crystal	space group	system	theory	remark	result	measured
K2CdGe	Cmcm	-	r2SCAN50	-	theoretical Eg 2.07 eV	-
GaCdNd	P6̄2m, No. 189	-	r2SCAN	-	principal EFG component Vzz at the Cd site -3.58 ×10²¹ V/m²; η of the EFG at Cd 0.72	-
Hf2Co2Ni5	C2/m	-	r2SCAN	-	largest spin magnetic moment in an atom-centered sphere 1.62 Bohr magnetons; relative energy of the lowest-lying non-altermagnetic spin structure (lowest altermagnet taken as zero) -135 meV per magnetic atom	-
Au6Ag5	Immm	on the lattice of Au6Cu5	r2SCAN	-	mean NN distance 2.646 Å; average Ag-site bond length (first coordination sphere) 2.733 Å	-
Hf3TiGa4Sb4	I4mm	-	PBEsol+DMFT	-	largest long-lived d-shell local moment in the paramagnetic state 0.262 Bohr magnetons; maximum instantaneous local moment of a d shell 1.664 Bohr magnetons; QP mass enhancement 1.056	-
Zn₂Cu₂Ni₅	P1̄, No. 2	-	r2SCAN	-	plasma energy ħω_p 4.75 eV; root-mean-square Fermi velocity 3.23 ×10⁵ m/s; product of resistivity and mean free path 9.25 ×10⁻¹⁶ Ω m²; ħω_p,min 3.83 eV; highest plasma frequency ωp in any direction 5.31 eV; resistivity–mean free path product along the best axis 7.46 ×10⁻¹⁶ Ω m²	-
MgMn2Hg2Te5	Cm	-	WC	-	net magnetization 1.00 μ_B/atom	-
Mg4LaY	F-43m	-	r2SCAN+SOC	-	formation enthalpy -0.13 eV atom⁻¹	-
La4Ag3Au	Pmm2	-	r2SCAN	-	La 5d electron count per atom (filled states) 2.2; lanthanum 5d band centre (filled states only, Fermi level at zero) -1.72 eV; La 4f electron count per atom (filled states) 0.1; lanthanum 4f band centre (filled states only, Fermi level at zero) -1.78 eV; Ag 4d electron count per atom (filled states) 9.7; silver 4d band centre (filled states only, Fermi level at zero) -5.27 eV	-
BiZrIrO6	P-31c	-	HSE06	-	theoretical Eg 0.75 eV	-
Ta3Fe8Al	P3m1	-	r2SCAN	-	magnetic moment on the aluminum atom -0.10 Bohr magnetons	-
perovskite lanthanum lutetium oxide	-	-	HSE06@PBE	doubtful: a single step from semilocal orbitals may not be sound here	theoretical Eg 7.50 eV	optical gap = 5.6 eV (at an unstated temperature, on a single crystal)
MnZnF₆	P3̄1c, No. 163	at 300 kelvin	r2SCAN+U	-	frequency ω at which the normalized cumulative κL reaches 50% 58 cm^-1; frequency ω at which the normalized cumulative κL reaches 90% 158 cm^-1	-
ordered Ba₀.₅Ca₀.₅Se	P6₃/mmc, No. 194	cell parameters taken from BaCaS₂	HSE06	without LO-TO splitting	highest phonon wavenumber at q = 0 (without LO–TO splitting) 274 cm^-1	-
Sc2S3	P-1	P on S's site, site 2i at 0.01 0.71 0.88, in the growth that favours it most	r2SCAN with HSE06 band edges	-	defect formation energy with EF halfway between the VBM and CBM 1.30 eV	-
K3OI	Pm-3m	Tm on K's site, in the growth that favours it most	r2SCAN+rVV10 with HSE06 band edges	further charges may be stable	defect formation energy with EF halfway between the VBM and CBM 3.88 eV	-